DFT results

Q: What does AM05 give for monoclinic Al2GaTe3 in C2/m?
A: The DOS within ~0.4 eV of E_F is 0.345 states/eV per atom.

Q: What does r2SCAN with spin–orbit coupling give for orthorhombic Bi4Se3S3 in Pmc2_1 (remark: The undoped crystal's own electrons and holes change the coefficient by 10 μV/K or more up to 10¹⁹ per cm³ at 900 K, and the second set's often at heavier doping and lower temperature too. Those values hang on the gap, and on giving electrons and holes the same relaxation time. r2SCAN usually makes a gap too narrow. HSE06 gives these bands a gap of 1.11 eV)?
A: The σ_aa/τ at zero doping and T = 600 K is 0.0014 ×10¹⁸ per Ω m s, the σ_aa/τ at zero doping and T = 900 K is 0.046 ×10¹⁸ per Ω m s, the undoped electrical conductivity over relaxation time along the b axis at 600 K is 0.0011 ×10¹⁸ per Ω m s, the undoped electrical conductivity over relaxation time along the b axis at 900 K is 0.029 ×10¹⁸ per Ω m s, the σ_cc/τ at zero doping and T = 600 K is 0.0011 ×10¹⁸ per Ω m s and the σ_cc/τ at zero doping and T = 900 K is 0.028 ×10¹⁸ per Ω m s.

Task: estimate the GGA-PBEsol result for cubic CuCr2Se4 in Fd-3m.
Answer: ΔH_f -0.45 eV per atom

Task: estimate the r2SCAN+rVV10 result for an Os(10-10)/PtSn(10-10) junction.
Answer: work of separation 3.35 J/m², shortest interatomic distance across the interface 2.71 Å and contact potential difference 0.709 eV

Q: What does HSE06 hybrid DFT give for a lithium dopant on a calcium site (LiCa) in monoclinic Ca2Ge3O8 in C2/m?
A: The (0/+1) thermodynamic transition level above the valence band edge is 0.74 eV, the donor ionization energy (0/+1) is 4.32 eV, the acceptor ionization energy (-1/0) is 1.04 eV and the (-1/0) thermodynamic transition level below the conduction band edge is 4.02 eV.

Q: What does r2SCAN meta-GGA give for Au4In2SnSb in Fmmm?
A: The energy width ΔE of the hyperbolic window is 0.00 eV and the mean imaginary part of the interband dielectric function from 800 to 2500 nm is 38.

Task: estimate the r2SCAN meta-GGA result for orthorhombic Y2Pt2Ga in Immm.
Answer: average Bader volume per Y atom 15.5 Å3, average Bader volume per Pt atom 26.4 Å3 and average Bader volume per Ga atom 19.4 Å3

Q: What does GGA-PBEsol give for trigonal Ca12N in P-3m1?
A: The atomic volume is 35.8 A^3/atom.

Task: estimate the r2SCAN meta-GGA result for monoclinic Sc8P4Se3 in C2/m.
Answer: average Bader volume per Sc atom 13.0 Å3, average Bader volume per P atom 28.6 Å3 and average Bader volume per Se atom 28.9 Å3

Task: estimate the HSE06 hybrid DFT result for the (11-20) facet of trigonal SrPdWO6 in P312 (outermost layer O, subsurface O, from the bulk band edges).
Answer: valence band maximum below the vacuum level 7.96 eV

Task: estimate the r2SCAN+rVV10 shifted to the HSE06 gap result for monoclinic K3ZrSe3 in C2/m.
Answer: refractive index at 589 nm in a direction 15° from the a axis 2.12, refractive index n along [010] at λ = 589 nm 2.15 and RI at 589 nm (28° from the c axis) 2.43

Q: What does r2SCAN meta-GGA give for monazite-type lead selenate?
A: The atomic volume is 15.1 A^3/atom.
When it is measured, the volume is 14.95 Å³/atom (diffraction).

Task: estimate the r2SCAN+rVV10 with HSE06 band edges result for BaTiF6(11-20)/AlAs(110).
Answer: VBM of BaTiF6 relative to AlAs -5.93 eV and CBM of BaTiF6 relative to AlAs -1.27 eV

Q: What does DFT-LDA give for trigonal SnGeTe3 in P-31m?
A: The calculated electronic band gap is 0.00 eV.

Task: estimate the r2SCAN+U result for rhombohedral Cu4Co3AlO8 in R-3m.
Answer: ΔH_f -1.39 eV per atom

Task: estimate the r2SCAN with spin–orbit coupling result for hexagonal Sc6FeTe2 in P-62m.
Answer: magnetic polarization J (spin only) 0.12 T

Q: What does DFT-LDA give for monoclinic Sn3Si3N8 in Pm?
A: The calculated minimum vertical band gap is 1.531 eV.

Q: What does r2SCAN meta-GGA give for tetragonal Ag2ZnSnTe4 in I-4?
A: The ΔH_f is -0.28 eV per atom.

Task: estimate the r2SCAN meta-GGA result for orthorhombic Sc5SeS4 in Immm.
Answer: average Bader volume per Sc atom 10.9 Å3, average Bader volume per Se atom 27.6 Å3 and average Bader volume per S atom 25.0 Å3

Q: What does GGA-PBEsol give for hexagonal MgPd2Zn3 in P6/mmm?
A: The resistivity–mean free path product in the basal plane is 14.06 10⁻¹⁶ Ω m², the ρ × λ parallel to the c axis is 7.710 10⁻¹⁶ Ω m², the Poisson's ratio (Voigt–Reuss–Hill average) is 0.335, the longitudinal wave speed c_L in a polycrystal is 4.728 km s⁻¹, the shear sound speed (polycrystalline) is 2.355 km s⁻¹ and the elastic-constant Debye temperature T_D is 313.8 K.

Q: What does HSE06+D3(BJ) give for C16H4Cl4N4 in P-1 (at 1.5 GPa)?
A: The calculated minimum vertical band gap is 2.296 eV.

Task: estimate the r2SCAN shifted to the HSE06 gap result for Ag2MgO4 in I41/a.
Answer: static index of refraction (electronic only) 2.79, electronic part of the relative permittivity (ε_el) 7.76, index of refraction at 589 nm 3.17, Δn(λ → ∞) 0.329, Δn at 589 nm 0.384 and direct-transition absorption onset at α = 1 × 10⁴ cm⁻¹ 2.57 eV

Task: estimate the MS2 result for hexagonal molybdenum mononitride (MoN) in P6_3/mmc (+1.5% strain along [0001], no Poisson relaxation).
Answer: DOS within ~0.2 eV of E_F 0.355 states/eV per atom, strain-induced change in total energy 5.159 meV/atom and uniaxial stress (+ tensile, − compressive) 11.40 GPa

Task: estimate the r2SCAN with spin–orbit coupling result for C9H7N7 in Pc.
Answer: valence-band spin splitting 0.00 meV and conduction band spin-splitting energy 0.00 meV

Q: What does r2SCAN with spin–orbit coupling give for tetragonal Tl2BrCl in P4/mmm?
A: The r2SCAN gap with SOC is 2.06 eV.

Q: What does HSE06 hybrid DFT give for trigonal Hg4Zn4S7Se in P3m1?
A: The calculated minimum vertical band gap is 1.068 eV.

Q: What does r2SCAN+rVV10 give for monoclinic Zn(HSeO3)2·2H2O in P2_1/c?
A: The incompressibility is 26 GPa.

Task: estimate the r2SCAN+rVV10 result for a TiAl(101)/Si2N2O(010) junction, lattice match 2.
Answer: shortest interatomic distance across the interface 1.93 Å and interface dipole potential step ΔV -0.155 eV

Task: estimate the r2SCAN meta-GGA result for BaYF5 in C2/c.
Answer: ΔH_f -4.25 eV per atom

Q: What does HSE06 hybrid DFT give for Li as an interstitial at the interface of GaAs on Ge(110) (1.46×10¹⁴ per cm²)?
A: The interstitial site energy in the bulk-like region of Ge, referenced to the main interfacial site is 0.01 eV, the interstitial site energy at the interface, referenced to the main interface site is 0.00 eV and the energy of an interstitial in GaAs away from the interface, relative to the main interface site is 0.10 eV.

Q: What does GGA-PBEsol give for tetragonal SrEu3Mg4 in P4/mmm?
A: The calculated electronic band gap is 0.00 eV.

Task: estimate the WC result for Sb substituting for Ge (next to 4 Ge) in GeSi2 in P-3m1 (1 in 16) (remark: doubtful: it includes the strain energy of another functional's geometry).
Answer: substitution energy 0.82 eV